- Chevrel phase Mo$_6$NaS$_8$: DFT (r2SCAN) volume per atom 19 Å³ per atom
- CaK$_2$O$_7$Ta$_2$ (space group I4/mmm): DFT (r2SCAN) volume per atom 14 Å³ per atom
- ordered Rb$_{0.5}$K$_{0.5}$O (space group C2/c), uniaxially strained by +1.5% along [001]: PET-MAD-S 1.6+D3(BJ) (machine-learned potential) volume per atom 20 Å³ per atom
- CrMnP$_2$Sr (space group I-4m2): DFT (r2SCAN) volume per atom 19 Å³ per atom
- C$_3$N$_3$Nb$_5$Ti (space group P3m1): DFT (r2SCAN) volume per atom 11 Å³ per atom
- C$_6$Mo$_3$Si$_2$Ti (space group P3m1): HISS+SOC volume per atom 12 Å³ per atom
- Li3IBr2 (space group Cc): r²SCAN+rVV10 volume per atom 27 Å³ per atom
- SrPb2IrO6 (space group P21/c): DFT (r2SCAN) volume per atom 15 Å³ per atom
- TlHg2InCl4 (space group P1): r²SCAN+rVV10 volume per atom 29 Å³ per atom
- Cu$_3$Ni$_2$Pt$_2$ (space group C2/m): DFT (r2SCAN) volume per atom 12 Å³ per atom
- BaO$_6$RuTe (space group P312): DFT (r2SCAN) volume per atom 15 Å³ per atom
- CaCuSb (space group P4/nmm): OFR2 volume per atom 22 Å³ per atom [experiment: CaCuSb (P63/mmc): volume = 23.29 Å³/atom (diffraction)]
- Cs2LiYBr6 (space group Fm-3m): SCAN volume per atom 34 Å³ per atom
- Co$_4$ScTi$_3$ (space group P4/mmm): DFT (r2SCAN) volume per atom 14 Å³ per atom
- ordered BaPd$_2$As$_{1.5}$Sb$_{0.5}$ (space group P-4m2): r²SCAN+SOC volume per atom 22 Å³ per atom
- MnRh$_{14}$Zn (space group Amm2): DFT (r2SCAN) volume per atom 14 Å³ per atom